BaBeSn2S6 [P1] | r2SCAN+rVV10 | formation energy from the elements -1.0 eV/atom
cubic Pd3Te4 [Pm-3m] | PBEsol | formation energy from the elements -0.2 eV/atom
AgMnSbBr6 [Pnn2] | r2SCAN+U+rVV10 | formation energy from the elements -0.8 eV/atom
monoclinic Eu3Pt4In2 [C2/c] | PBE | formation energy from the elements -0.8 eV/atom
orthorhombic Y12Ni5Pd2 [Imm2] | r2SCAN | formation energy from the elements -0.4 eV/atom
rhombohedral Li2Ag5F [R-3m] | r2SCAN+rVV10 | formation energy from the elements -0.8 eV/atom
cubic Ta3Sn [Pm-3n] | MS2 | formation energy from the elements -0.1 eV/atom
orthorhombic Li2MgCl4 [Cmmm] | r2SCAN | formation energy from the elements -2.1 eV/atom
monoclinic GeAs2O4F2 [C2/c] | PBE | formation energy from the elements -1.6 eV/atom
triclinic AgCrF5 [P-1] | r2SCAN+U | formation energy from the elements -2.3 eV/atom
rhombohedral Al4P3N [R3m] | PBEsol | formation energy from the elements -0.6 eV/atom
SrH2 [Fm-3m] | r2SCAN | formation energy from the elements -0.6 eV/atom; vs experiment: SrH2 (distorted PbCl2 type, Pnma): formation enthalpy -42.3 kcal/mol, or -0.611 eV/atom
trigonal AgMnIO6 [P312] | r2SCAN+U | formation energy from the elements -0.9 eV/atom
norsethite barium magnesium carbonate [R-3m] | PBE | formation energy from the elements -2.2 eV/atom; vs experiment: formation enthalpy -2351 kJ/mol (powder, 298.15 K, temperature dependence of the solubility product)
Li2SiN2 [I4/mmm] | PET-MAD-S 1.6 (machine-learned potential) | formation energy from the elements -0.5 eV/atom
tetragonal SrLaV2O6 [I-4] | r2SCAN+U+rVV10 | formation energy from the elements -3.1 eV/atom